TlLiCd₃O₄ (thallium lithium cadmium oxide) (Cm), on the lattice of CsLiCd3O4 / DFT-PBEsol (remark: without LO-TO splitting) / maximum zone-center phonon frequency (no LO-TO splitting): 505 1/cm
Mg₃CdZn₂Se₆ (magnesium cadmium zinc selenide) (P3m1) / DFT-r2SCAN (remark: without LO-TO splitting) / maximum zone-center phonon frequency (no LO-TO splitting): 328 1/cm
MgScO(BO₃) (Pnma) / DFT-r2SCAN (remark: without LO-TO splitting) / maximum zone-center phonon frequency (no LO-TO splitting): 1375 1/cm
CaGaAsO (P6₃mc) / SevenNet-0 (machine-learned potential) (remark: without LO-TO splitting) / maximum zone-center phonon frequency (no LO-TO splitting): 522 1/cm
Mo-Pd compound MoPd₃ (R3̄m), +6.75% shear strain between [1-100] and [11-20] / EAM (force field) (remark: without LO-TO splitting) / maximum zone-center phonon frequency (no LO-TO splitting): 206 1/cm
Ga₅AlP₄As₂ (Cm) / PET-OMat-S (machine-learned potential) (remark: without LO-TO splitting) / maximum zone-center phonon frequency (no LO-TO splitting): 424 1/cm
ordered Ta₀.₆₂₅Nb₀.₃₇₅ (Im3̄m) / rev-vdW-DF2 (remark: without LO-TO splitting) / maximum zone-center phonon frequency (no LO-TO splitting): 191 1/cm
BiSbSe₃ (P2₁/m) / DFT-r2SCAN (remark: without LO-TO splitting) / maximum zone-center phonon frequency (no LO-TO splitting): 201 1/cm
CoGeN₂ (P6₃/mmc) / PET-OMat-S (machine-learned potential) (remark: without LO-TO splitting) / maximum zone-center phonon frequency (no LO-TO splitting): 670 1/cm
Sc2CH2 (P-3m1), +1% biaxial strain in the (0001) plane, other dimensions held / DFT-HSE06 (remark: without LO-TO splitting) / maximum zone-center phonon frequency (no LO-TO splitting): 1161 1/cm
PbSnAs₂ (lead tin arsenide) (I4̄2d), on the lattice of CdSnAs2 / PET-OMat-S (machine-learned potential) (remark: without LO-TO splitting) / maximum zone-center phonon frequency (no LO-TO splitting): 233 1/cm
Mg-Zr compound Mg₃Zr₂ (R3̄m), +1% biaxial strain in the (0001) plane / DFT-HSE06 (remark: without LO-TO splitting) / maximum zone-center phonon frequency (no LO-TO splitting): 242 1/cm
RbInSe (rubidium indium selenide) (Cmcm), +2% uniaxial strain along [010], other dimensions held / DFT-PBEsol (remark: without LO-TO splitting) / maximum zone-center phonon frequency (no LO-TO splitting): 176 1/cm
NH₄CdPO₄·H₂O (Pnma) / r²SCAN+rVV10 (remark: has imaginary modes; without LO-TO splitting) / maximum zone-center phonon frequency (no LO-TO splitting): 3508 1/cm
indium monosulfide (InS) (R3̄m) / HSE06+D3 (remark: without LO-TO splitting) / maximum zone-center phonon frequency (no LO-TO splitting): 297 1/cm; vs experiment: InS (Pnnm): highest zone-centre phonon = 317.6 cm⁻¹ (single crystal, 300 K, Raman scattering)
BaY₄Si₅O₁₇ (P2₁/m) / DFT-r2SCAN (remark: without LO-TO splitting) / maximum zone-center phonon frequency (no LO-TO splitting): 1133 1/cm